Reported measurements

| compound | unit cell volume [Å³], experimental |
|---|---|
| PuAl3 (hexagonal, P63/mmc, Z = 6) | 478 |
| Cs2CrH12S2O14 (P21/c, 62 atoms per cell, 293 K, diffraction) | 743.3 |
| CaIr2 (Fd-3m, Z = 8, powder) | 429.5 |
| SrWO4 (scheelite, I41/a, 24 atoms per cell, 623 K, X-ray powder diffraction) | 354.5 |
| ThGa (Pnma, Z = 8, diffraction) | 409.2 |
| TlAgTe (Pnma, 12 atoms per cell, diffraction) | 331.5 |
| NaAlH4 (I41/a, Z = 4) | 286 |
| LuOF (rhombohedral, R-3m, Z = 6, hexagonal axes) | 221.7 |
| Ba2YOsO6 (cubic ordered double perovskite, Fm-3m, 40 atoms per cell, 3.5 K, neutron powder diffraction) | 580.8 |
| FeCu2GeS4 (I-42m, Z = 2, diffraction) | 298 |
| CePdZn (P-62m, Z = 3) | 190.3 |
| ErPdAl (Pnma, 12 atoms per cell, 295 K, XRD) | 230.4 |
| CoC5ON9H3 (Aea2, Z = 8, 293 K, diffraction) | 1799 |
| HoRu4B4 (LuRu4B4 type, body-centred tetragonal, I41/acd, 72 atoms per cell, powder) | 828.6 |
| C8H16CuN8Ni (P-1, 34 atoms per cell, diffraction) | 343.6 |
| H4C3O (Pbca, 64 atoms per cell, 133 K, diffraction) | 686.7 |
| UTe2PbO8 (P21/c, Z = 4, diffraction) | 758.3 |
| BaMo2P4O14 (C2/c, 84 atoms per cell, diffraction) | 1098 |
| Y2C3 (body-centred cubic, I-43d, 40 atoms per cell) | 556.8 |
| Cu3N (ReO3 type, Pm-3m, Z = 1) | 55.18 |
| SrNiO2 (Cmcm, 16 atoms per cell, diffraction) | 229.4 |
| Sr2GeN2 (P42/mbc, Z = 8, diffraction) | 749.7 |
| Sn3PO4F3 (R3, hexagonal axes, Z = 3, diffraction) | 572.3 |
| Mg2SiO4 (Pnma, 28 atoms per cell, neutron powder diffraction) | 290 |
| Fe2Mo3O8 (hexagonal polar, P63mc, Z = 2, 275 K, neutron powder diffraction) | 291.1 |
| ZnSiH24C6N6F6 (P6322, Z = 2, 93 K, diffraction) | 713.8 |
| TbN (NaCl type, Fm-3m, 8 atoms per cell) | 120.1 |
| Mn4N (Pm-3m, 5 atoms per cell, 298 K) | 57.38 |
| Be (hcp, P63/mmc, 2 atoms per cell) | 16.2 |
| PbTe (rocksalt, Fm-3m, Z = 4, single crystal, 200 K, single-crystal x-ray diffraction) | 268.3 |
| Eu5V3S6O7 (Pmmn, Z = 2, diffraction) | 641.9 |
| YbGa2 (P63/mmc, 6 atoms per cell, 293 K, diffraction) | 123.6 |